Within hybrid DFT (HSE06), BaCd15O16 (space group Im-3m) is found to have a calculated E$_{gap}$ of 0.91 eV.
Within vdW-DF-cx, BaCu3 (space group R-3m) (on the lattice of BaPt3) is found to have a calculated E$_{gap}$ of 0.00 eV.
PbLa3VO8 (space group Cmcm) was studied in hybrid DFT (HSE06), where its calculated E$_{gap}$ equals 3.90 eV.
Within TASK, Rb$_2$FeF$_5$ (space group P4/mmm, no. 123) (+3% uniaxial strain along [001]) is found to have a calculated E$_{gap}$ of 3.07 eV.
Within hybrid DFT (HSE06), La$_2$MgO$_4$ (space group Cmce, no. 64) is found to have a calculated E$_{gap}$ of 4.67 eV.
BaGa4O7 (space group P63/m) was studied in hybrid DFT (HSE06), where its calculated E$_{gap}$ equals 4.89 eV.
Ba$_5$(BO$_3$)$_3$F (space group Pnma, no. 62) was studied in B3LYP, where its calculated E$_{gap}$ equals 5.75 eV. Measurements on it find an optical gap of 5.3 eV (orthorhombic, Sr5(BO3)3F type, single crystal, 300 K, optical absorption).
KInBr3 (space group R-3) was studied in DFT (r2SCAN), where its calculated E$_{gap}$ equals 1.78 eV.
Fe$_{11}$O$_{16}$ (space group P$\bar{4}$m2, no. 115) was studied in r2SCAN+U, where its calculated E$_{gap}$ equals 0.00 eV.
Sc3CuSi2 (space group Pnma) was studied in DFT (r2SCAN), where its calculated E$_{gap}$ equals 0.00 eV.
HfZrTi$_2$Nb$_4$Ge$_4$ (space group Amm2, no. 38) (+2% uniaxial strain along [100]) was studied in vdW-DF2, where its calculated E$_{gap}$ equals 0.00 eV.
an AgAl(100) slab (space group C2/m, no. 12) (4.1 Å film) was studied in HSEsol, where its calculated E$_{gap}$ equals 0.00 eV.
Within hybrid DFT (HSE06), PdS$_2$ (space group Pnnm, no. 58) is found to have a calculated E$_{gap}$ of 0.00 eV. In experiments on PdS2 (Pbca), the band gap is 0.7 eV.
RbZn3(CO3)4 (space group R32) was studied in DFT (r2SCAN), where its calculated E$_{gap}$ equals 0.00 eV.
HgSnBi$_2$ (space group P4/mmm, no. 123) was studied in hybrid DFT (HSE06), where its calculated E$_{gap}$ equals 0.00 eV.
Within r2SCAN+rVV10, SrCd3Br8 (space group R-3m) is found to have a calculated E$_{gap}$ of 3.31 eV.